compound; symmetry; system; theory; remark; result; experimental value
Y5In2O2; Imma, no. 74; -; isotropic Eliashberg theory in r2SCAN; -; isotropic Eliashberg Tc (r2SCAN, SOC-corrected where applicable) 0.0 K; -
Gd6C3Cl5; C2/m, no. 12; -; r2SCAN meta-GGA; -; cell volume per atom 22 Å³/atom; volume = 22.19 Å³/atom (diffraction)
Ba3MgIr2O9; P6_3/mmc, no. 194; -; r2SCAN meta-GGA; -; "EFG Vzz (Mg) 0.23 ×10²¹ V/m²; magnesium electric field gradient (EFG) asymmetry parameter 0.16; Mg quadrupolar coupling magnitude 1.09 MHz; highest nuclear quadrupole resonance frequency of magnesium 0.324 MHz"; -
orthorhombic Sb2Se3; -; (010) in-plane biaxial strain of -2%; rVV10; -; computed energy gap 0.7 eV; unstrained Sb2Se3 (Pnma): band gap = 1.2 eV (300 K)
TaVCr4; F-43m; -; r2SCAN meta-GGA; -; "partial DOS of Ta 5d states at EF per eV and Ta atom 0.64; partial DOS of V 3d states at EF per eV and V atom 1.33; partial DOS of Cr 3d states at EF per eV and Cr atom 0.94"; -
BeTe; F-43m; Cr substituting for Be, 1 in 27; PBEsol+DMFT; -; "largest screened d-shell local moment in the paramagnetic phase 4.168 μB; largest equal-time local magnetic moment of any d shell 4.263 μB"; -
Hf4IrAu; P4/mmm, no. 123; -; TPSS; -; electronic DOS in a window of about ±0.2 eV centered on the Fermi energy 0.499 states/eV per atom; -
monoclinic ZnAs2; -; -; a search for surface states (r2SCAN); may differ on a face or cut of like energy; "computed extension of empty surface states into the gap from the conduction band edge 0.00 eV; computed extent of occupied surface states into the band gap 0.00 eV; computed total extent of surface states into the band gap 0.00 eV"; -